Simulation summary

Ag2GaIO6 (space group R-3) | r²SCAN+rVV10 | bulk modulus 167 GPa
GeAs$_2$Te$_4$ (space group No. 166) | GW (G0W0@r²SCAN) (remark: doubtful) | calculated band gap 0.4 eV
RhCu4Zn5 (space group P4/mmm) | r2SCAN meta-GGA | shear modulus 49.5 GPa | Young's modulus 133 GPa | Poisson ratio 0.35 | density 8.99 g/cm³ | hydrostatic bulk modulus 144 GPa | universal anisotropy index 5.2
PbAg2Se2 (space group P-3m1) | HSE06 hybrid DFT | calculated smallest direct gap 0.993 eV
Al$_4$NiPt$_2$Cu (space group No. 65) | DFT (PBEsol) | formation energy -0.7 eV/atom
TiAlN$_2$ (space group No. 123), neutral nitrogen vacancy, 1b site (0, 0, 0.5), under N-rich conditions | r2SCAN meta-GGA | unrelaxed formation energy 3.43 eV | change of net moment 0.0 μB
Co$_2$CaO$_4$ (space group No. 11) | r2SCAN meta-GGA | formation energy -1.9 eV/atom
lisitsynite (KSi$_2$BO$_6$) | r2SCAN meta-GGA | strongest Raman line 393 cm-1 | strongest Raman line percent of area 36 | strongest Raman line efficiency 26 ×10⁻⁹ per cm per sr | total Raman efficiency 71 ×10⁻⁹ per cm per sr | mean electronic permittivity 2.45
hcp gold (space group No. 194) | r2SCAN meta-GGA (remark: metallic, and in good metals electrons carry most of the heat) | electronic thermal conductivity by Wiedemann Franz at 300 K 210 W/(m K) | bulk over shear modulus 6.51 | longitudinal sound speed 3.14 km/s | transverse sound speed 1.12 km/s | mean sound speed 1.28 km/s | Debye temperature 146 K | minimum lattice thermal conductivity 0.44 W/(m K); vs experiment: Au (Fm-3m): longitudinal speed of sound 3.24 km/s (polycrystal, 295 K), transverse speed of sound 1200 m/s (293 K, hard drawn), mean speed of sound 1.362 km/s (Debye average of CRC Handbook measured speeds), Debye temperature 162 K (0 K, from elastic constants)
InGeSbSe$_4$ (space group No. 160) | rVV10 (remark: without LO-TO splitting) | highest zone-center phonon frequency 200 cm-1
BaO5PdTb2 (space group P4/mbm), at a temperature of 300 K | r2SCAN meta-GGA | frequency below which heat is carried in 100 nm grains (50%) 83 cm-1 | frequency below which heat is carried in 100 nm grains (90%) 328 cm-1
Ti$_4$CP$_2$N (space group No. 164) | r2SCAN meta-GGA | wavelength (dip in reflectance) 660 nm | reflectance (dip in reflectance) 49 %
Zn$_5$Pr (space group No. 191) | r2SCAN meta-GGA | shear modulus 42.6 GPa | Young's modulus 110 GPa | Poisson ratio 0.29 | density 7.43 g/cm³ | hydrostatic bulk modulus 85.6 GPa | universal anisotropy index 1.0
Ga$_3$PdRhSc$_3$Ge (space group No. 174) | r2SCAN meta-GGA (remark: metallic, and in good metals electrons carry most of the heat) | bulk over shear modulus 2.36 | longitudinal sound speed 5.21 km/s | transverse sound speed 2.71 km/s | mean sound speed 3.03 km/s | Debye temperature 349 K | minimum lattice thermal conductivity 0.88 W/(m K)
La4SnAsTe2 (space group P2/m) | r²SCAN+rVV10 | resistivity times mean free path along worst axis 33.8 ×10⁻¹⁶ Ω m²
K4Y3ScS8 (space group R-3m) | r²SCAN with spin–orbit coupling | valence spin splitting 0.00 meV | valence spin splitting coefficient α 0.00 eV Å | conduction spin splitting 0.00 meV | conduction spin splitting coefficient α 0.00 eV Å
InCuSeS (space group No. 9), electron carriers | HSE06 with spin–orbit coupling | highest power factor over relaxation time (300 K) 1.3 ×10¹⁰ W/(m K² s) | highest power factor over relaxation time (600 K) 3.6 ×10¹⁰ W/(m K² s) | highest power factor over relaxation time (900 K) 6.6 ×10¹⁰ W/(m K² s)
Cu$_3$POSe$_3$ (space group No. 8) | r2SCAN meta-GGA (remark: signs depend on the cell's orientation) | piezoelectric strain coefficient (d31) 5.6 pC/N | piezoelectric strain coefficient (d32) -1.8 pC/N | piezoelectric strain coefficient (d33) 3.7 pC/N | piezoelectric strain coefficient (d35) -4.5 pC/N
BP$_4$S$_3$Br$_3$ (space group No. 11) | r²SCAN+rVV10 | calculated least direct gap 2.82 eV
TeSe2 (space group R-3m) | r²SCAN with spin–orbit coupling (remark: The undoped crystal's own electrons and holes change the coefficient by 10 μV/K or more up to 10¹⁹ per cm³ at 300 K, up to 10²⁰ at 600 K and up to 10²⁰ at 900 K, and the second set's often at heavier doping and lower temperature too. Those values, of which some even have their sign reversed, hang on the gap, and on giving electrons and holes the same relaxation time. r2SCAN usually makes a gap too narrow. HSE06 gives these bands a gap of 0.32 eV) | undoped Seebeck coefficient (a, 300 K) -147 μV/K | undoped Seebeck coefficient (a, 600 K) -82 μV/K | undoped Seebeck coefficient (a, 900 K) -59 μV/K | undoped Seebeck coefficient (c, 300 K) 66 μV/K | undoped Seebeck coefficient (c, 600 K) 123 μV/K | undoped Seebeck coefficient (c, 900 K) 155 μV/K
zinc blende magnesium selenide (space group No. 216), magnesium vacancy | r²SCAN+rVV10 with HSE06 band edges (remark: further charges may be stable) | emission width at 300 K (electron capture at charge -1) 0.44 eV
C$_{14}$H$_{10}$N$_6$S$_4$Zn (space group No. 18), carbon vacancy, 4c (0.1, 0.3, 0.12) | r²SCAN+rVV10 with HSE06 band edges (remark: further charges may be stable) | unpaired electrons (charge +1) 1 | unpaired electrons (charge 0) 0.00
P63/mmc Hf(10-10) on P4/nmm InBi(001) | r²SCAN+rVV10 | work of separation 2.00 J/m² | shortest distance across 2.89 Å | contact potential -0.50 eV
YHfAu4 (space group P4/mmm), (001) surface, ending in half a plane of Au over Y | r2SCAN meta-GGA | work function 4.2 eV
GaAg$_2$TlTe$_4$ (space group No. 82) | r²SCAN+rVV10 | band centre from the valence band top (filled shells, Ga 4s) -7.26 eV | electrons per atom (filled shells, Ga 4p) 1.9 | electrons per atom (filled shells, Te 5s) 1.7 | band centre from the valence band top (filled shells, Te 5s) -11.33 eV | electrons per atom (filled shells, Te 5p) 4.4 | band centre from the valence band top (filled shells, Te 5p) -2.64 eV
beta-GeS2 (space group P21/c) | HSE06 hybrid DFT | volume 30 Å³/atom; vs experiment: volume 25.78 Å³/atom (diffraction)
vanadium disulfide (VS$_2$) (space group No. 166), (0001) in-plane biaxial strain of -0.8% | rVV10 | lowest optical phonon at the zone centre (negative if imaginary) 211.5 cm⁻¹
CdCu$_2$SiSe$_2$S$_2$ (space group No. 5) | r2SCAN meta-GGA (remark: signs depend on the cell's orientation) | piezoelectric strain coefficient (d14) -0.7 pC/N | piezoelectric strain coefficient (d16) 4.1 pC/N | piezoelectric strain coefficient (d21) 2.6 pC/N | piezoelectric strain coefficient (d22) 0.7 pC/N | piezoelectric strain coefficient (d23) -2.9 pC/N | piezoelectric strain coefficient (d25) -2.8 pC/N
Sn$_5$AlAu$_4$ (space group No. 12) | r2SCAN meta-GGA | nearest neighbours (Au–Al) 2.61 Å | nearest neighbours (Au–Sn) 2.76 Å
monoclinic zirconia (space group No. 14), fluorine–fluorine complex (F$_{i}$–F$_{O}$) | PBE0 (remark: F_O–F_i(+2) can rearrange into a lower defect; F_O–F_i can rearrange into a lower defect; F_i(+1) can rearrange into a lower defect; F_i can rearrange into a lower defect) | binding energy (positive if they attract) (F_O(+1) + F_i(+1) → F_O–F_i(+2)) -0.05 eV
Ga$_2$Zn$_7$Sc$_3$ (space group No. 166) | r2SCAN meta-GGA | states at the Fermi level per eV per atom of its element (Sc 3d) 1.55 | states at the Fermi level per eV per atom of its element (Zn 3d) 0.018 | states at the Fermi level per eV per atom of its element (Ga 4s) 0.072 | states at the Fermi level per eV per atom of its element (Ga 4p) 0.40
In$_2$SiO$_5$ (space group No. 14) | r2SCAN meta-GGA | net magnetic moment 0.0 μB/atom